r2SCAN meta-GGA gives cubic C12La21Mn8Si7 (Fm-3m, #225) a net magnetization of 0.3 μB/atom. r2SCAN+rVV10 gives orthorhombic AuBaSmTe3 (Cmcm, #63) a ΔE_f of -1.5 eV atom⁻¹. r2SCAN+U+rVV10 gives CoMn2Br6 (C2/m) an energy above hull (E_hull) of 60 meV/atom and a mass per unit volume of 4.56 g/cm^3. r2SCAN+rVV10 and r2SCAN gives orthorhombic O7SeTe2 (Pmn21, #31) an electron–LO-phonon coupling constant α_e of 3.59, a stabilisation energy of the electron polaron of 204 meV, an effective mass of the electron polaron of 3.7 m_e, a hole Fröhlich parameter α_h of 4.07, a hole polaron binding energy of 233 meV and a m* (hole polaron) of 5.4 m_e. r2SCAN meta-GGA predicts that tetragonal AuLa4Pt2 (I41/amd, #141) has a La-site V_zz of 2.51 ×10²¹ V/m², an unsigned quadrupole coupling constant (QCC) of La of 12.5 MHz and a highest La NQR frequency of 2.57 MHz. Experiment gives SrIrF6·2H2O (P21/c) a volume of 11.71 Å³/atom (296 K, diffraction). r2SCAN meta-GGA gives monoclinic SrIrF6·2H2O (P21/c, #14) a volume of 12 Å³/atom. r2SCAN meta-GGA gives triclinic Ag2AsCuO4 (P1, #1) (remark: signs depend on the cell's orientation) a 11 component of the linear electro-optic tensor r of 18.3 pm/V, a 53 component of the linear electro-optic tensor r of 12.0 pm/V, a 62 component of the linear electro-optic tensor r of 8.72 pm/V, a 31 component of the linear electro-optic tensor r of 8.22 pm/V, a 22 component of the linear electro-optic tensor r of -6.73 pm/V and a 42 component of the linear electro-optic tensor r of -5.26 pm/V. r2SCAN+U gives monoclinic Ag2MnNiO4 (P2/m, #10) (at 600 K) a median phonon mean free path for heat conduction of 14 nm, a median group velocity v_g of the heat carriers of 3.5 km s⁻¹ and a median lifetime of the phonons responsible for heat conduction of 4.4 ps. r2SCAN meta-GGA predicts that ω-Fe (P6/mmm) has a reflection dip wavelength λ_dip of 740 nm and a reflectance at the local minimum of the reflection spectrum of 52 %. r2SCAN meta-GGA predicts that monoclinic B5LaMgO10 (P21/c, #14) has a Bader volume averaged over La sites of 17.3 Å³, a Bader volume averaged over Mg sites of 5.0 Å³, a Bader volume averaged over B sites of 1.3 Å³ and a Bader volume averaged over O sites of 13.0 Å³. r2SCAN meta-GGA predicts that SrNb2V2O11 (R-3m) (remark: has imaginary modes) has a most negative phonon frequency of -69 cm-1, a maximum phonon frequency of 1029 cm-1 and a maximum ω_LO(Γ) of 1029 cm-1. r2SCAN+SOC gives orthorhombic CoIr2Sr2 (Immm, #71) an orbital moment per Co atom (M ∥ c) of 0.090 μB. r2SCAN+rVV10 predicts that amorphous As37Te63 (at.%) (remark: a learned potential made the glass) has a dens. of 5.39 g/cm^3. r2SCAN+rVV10 predicts that amorphous Hf0.59Si0.41O1.15N0.57 (remark: a learned potential made the glass) has a 300 K min. thermal conductivity (Cahill-Pohl) of 0.95 W m⁻¹ K⁻¹, a high-temperature limit of the Cahill-Pohl minimum thermal conductivity of 1.1 W m⁻¹ K⁻¹, a longitudinal wave velocity of 5.01 km s⁻¹ and a v_T of 2.71 km s⁻¹. r2SCAN meta-GGA gives tetragonal NNbO2Sr (P4/mmm, #123) an a-axis length of 4.032 Å, a lattice constant c of 4.068 Å, a mass per unit volume of 5.687 g/cm^3 and a mean NN distance of 2.187 Å. r2SCAN meta-GGA gives Sc3SnSe2 (Immm) a mean ε2 over 800–2500 nm (interband only, no Drude term) of 10.